Computed values

[DFT-PBE] monoclinic ordered K1.5Li0.5PtO3 (C2/m): mass per unit volume = 6.45 g/cm^3, cohesive energy = 3.97 eV atom⁻¹
[DFT-PBEsol] tetragonal YScIn2N4 (P4mm): elastic stiffness constant C33 = 299.8 GPa, elastic stiffness constant C44 = 119.8 GPa, Poisson's ratio from the Hill-averaged bulk and shear moduli = 0.246, polycrystalline P-wave velocity = 6.889 km s⁻¹, isotropic aggregate VS = 3.998 km s⁻¹, Debye temperature ΘD from the average sound velocity = 565.9 K
[r²SCAN+U] orthorhombic Cs4CoSiO6 (Amm2): mass per unit volume = 4.56 g/cm^3, E_hull (compound itself excluded from the hull) = 40 meV/atom
[DFT-PBE] rhombohedral ScTi3B4N2 (R-3m): ΔHf = -1.34 eV atom⁻¹
[DFT-PBE] nickel-decorated Σ3(111) boundary of niobium: E_seg = -1.10 eV per solute, Rice–Wang embrittling potency = -0.598 eV per solute, segregation energy for the most loosely bound solute = -1.10 eV, grain boundary expansion = 0.440 Å
[phonons alone in r²SCAN, at 300 K] ThCr2Si2-type SrCo2Si2 (I4/mmm): r2SCAN electron mean free path at 300 K = 13.6 nm
[PET-MAD-S 1.6+D3(BJ) (machine-learned potential)] 4H-stannic selenide (P63mc), 2D sheet, 1 layer: cleavage energy = 0.30 J/m2
[r²SCAN+rVV10] tetragonal AgCuI2 (P-4m2): mass per unit volume = 5.80 g/cm^3, E_hull (compound itself excluded from the hull) = 26 meV/atom, cohesive energy = 2.75 eV atom⁻¹
[r²SCAN+rVV10] rhombohedral Li2CrSe2Br (R-3m): mass per unit volume = 4.51 g/cm^3, E_hull (compound itself excluded from the hull) = 7 meV/atom, cohesive energy = 3.63 eV atom⁻¹
[DFT (r2SCAN)] Au2CuAl (Fm-3m): net magnetization = 0.00 μ_B/atom
[DFT (r2SCAN)] cubic platinum (Fm-3m), -1.2% biaxial strain in the (001) plane: DOS within ~0.2 eV of EF = 1.710 states/eV per atom, mean Fermi velocity ⟨vF⟩ = 4.401 10⁵ m/s, Drude ħω_p (rms average over x, y and z) = 8.995 eV, free-carrier plasma energy in the ab plane = 9.014 eV, ωp ∥ c = 8.957 eV, ⟨ρλ⟩ (orientational average) = 3.601 10⁻¹⁶ Ω m² [experiment: unstrained Pt (Fm-3m): plasma energy = 5.1 eV, plasma energy = 6.6 eV (300 K, infrared Drude fit); unstrained Pt (fcc, Fm-3m): plasma energy = 5.15 eV (optical)]
[r²SCAN+rVV10] orthorhombic Ba2BiAs2 (Immm): ΔHf = -1.07 eV atom⁻¹
[DFT-PBEsol] trigonal GaBP2 (P3m1): bulk modulus K = 112 GPa
[r²SCAN+U] rhombohedral Ni2CrOsO6 (R3) (remark: the magnetic order is undecided): largest site-resolved magnetic moment = 2.34 μB, saturation magnetisation μ_0M_s = 0.46 T
[DFT (r2SCAN)] rhombohedral rubidium germanium trichloride (R3c): high-frequency dielectric constant ε∞ = 3.32
[a Pourbaix diagram (r²SCAN, with tabulated energies of ions and oxides)] tetragonal PdAuAl4 (I41/amd), pH: 7: thermodynamic driving force for aqueous decomposition at pH 7 and a potential of 1.23 V = 5.09 eV atom⁻¹, atomic fraction lost to dissolution or gas evolution at pH 7 and 1.23 V (excluding O and H) = 0.0 %, volume ratio of oxygen-containing solid products to the parent phase at pH 7 and 1.23 V = 2.0
[DFT (LDA)] O3-type sodium cobalt oxide, +0.5% biaxial strain in the (0001) plane (remark: doubtful): directionally averaged hole effective mass (harmonic mean) = 4.755 m0
[DFT (r2SCAN)] orthorhombic GdPdSi (Pnma): ΔHf = -0.96 eV atom⁻¹
[DFT-PBEsol] diamond (carbon), -1% biaxial strain in the (001) plane: lowest optical phonon frequency at Γ (imaginary shown as negative) = 1324 cm^-1, average κL at 300 K = 2564 W/(m·K), κ_lat ⊥ c at 300 K = 2550 W/(m·K), lattice thermal conductivity κL along c at 300 K = 2592 W/(m·K), directionally averaged lattice thermal conductivity at 300 K without isotope scattering = 3507 W/(m·K) [experiment: unstrained C (Fd-3m): thermal conductivity = 2400 W/(m K) (single crystal, 295 K), thermal conductivity = 2200 W/(m K) (300 K); unstrained C (diamond, Fd-3m): thermal conductivity = 2000 W/(m K) (type I)]
[r²SCAN+U] monoclinic FeHPO4 (P21): largest site-resolved magnetic moment = 3.44 μB, saturation magnetisation μ_0M_s = 0.00 T, magnetic energy difference ΔE = E_other − EFM (lowest-energy other order) = -9 meV per magnetic atom
[PW91] tetragonal ZrVGe2 (P4/mmm): net magnetization = 0.17 μ_B/atom
[r²SCAN+rVV10] monoclinic niobium(III) iodide (C2/m): largest site-resolved magnetic moment = 1.14 μB, saturation magnetisation μ_0M_s = 0.00 T, magnetic energy difference ΔE = E_other − EFM (lowest-energy other order) = -46 meV per magnetic atom
[DFT (r2SCAN)] trigonal KSnGeH (P3m1): cell volume per atom = 25.2 Å³ per atom
[r²SCAN+U] orthorhombic NiTeO3·H2O (Pmn21): ΔHf = -1.16 eV atom⁻¹
[DFT-PBEsol] CdZnSe2 (P-4m2): bulk modulus K = 59 GPa
[PBEsol against the same mixture] Y3Fe2Al3O12 (Ia-3d), compare: mixture: ΔE vs. competing-phase mixture (PBEsol) = 55 meV/atom
[DFT (r2SCAN)] Sr5Ge3 (I4/mcm): rms electron velocity at the Fermi level = 2.44 10⁵ m/s
[DFT-PBE] cubic Sc2IrIn (Fm-3m): net magnetization = 0.00 μ_B/atom
[r²SCAN+D4] trigonal PtHf2Se4S2 (P3m1), temperature: 300: 4-phonon to total scattering rate ratio for heat-carrying modes (phonon BTE, r2SCAN, 300 K) = 8 %, Λ50 at 300 K (phonon BTE, r2SCAN) = 88.8 nm
[DFT-PBE] tetragonal K2Na2PBr (P4mm): ΔHf = -0.76 eV atom⁻¹
[PET-MAD-S 1.6 (machine-learned potential)] antifluorite Na2S (Fm-3m), at 2 GPa: average κL at 300 K = 11.74 W/(m·K), directionally averaged lattice thermal conductivity at 300 K without isotope scattering = 11.79 W/(m·K)
[DFT (r2SCAN)] orthorhombic CoFeO3 (Pna21): mass per unit volume = 5.42 g/cm^3, E_hull (compound itself excluded from the hull) = 106 meV/atom, cohesive energy = 4.98 eV atom⁻¹